KCa10V7O28 (R3c, hexagonal axes, Z = 6, diffraction) was studied experimentally, and its cell volume V equals 3846 Å³.
As measured, C17H20N2O (P1, Z = 1, 123 K, diffraction) is found to have a cell volume V of 361.1 Å³.
As measured, KMgF3 (Pm-3m, 5 atoms per cell) is found to have a cell volume V of 62.95 Å³.
CaZnAsHO5 (P212121, Z = 4, diffraction) was studied experimentally, and its cell volume V equals 401.6 Å³.
As measured, K2FeNiC6N6 (Fm-3m, Z = 4, diffraction) is found to have a cell volume V of 988 Å³.
As measured, CaBe2P2O8 (P21/c, 52 atoms per cell, diffraction) is found to have a cell volume V of 568.3 Å³.
ErMn2 (C14, P63/mmc, Z = 4, X-ray diffraction) was studied experimentally, and its cell volume V equals 209.9 Å³.
CH4O2N4 (Fdd2, Z = 16, diffraction) was studied experimentally, and its cell volume V equals 1571 Å³.
CrCl2 (Pnnm, Z = 2, diffraction) was studied experimentally, and its cell volume V equals 137.3 Å³.
NbO2 (tetragonal, I41/a, 96 atoms per cell, superstructure cell of rutile type) was studied experimentally, and its cell volume V equals 1125 Å³.
As measured, C16H20NiO10 (P-1, Z = 1, 293 K, diffraction) is found to have a cell volume V of 419.4 Å³.
As measured, Pt3Tl2 (hexagonal Pt3Tl2 type, P63/mmc, 20 atoms per cell, 300 K, time-of-flight neutron powder diffraction) is found to have a cell volume V of 381 Å³.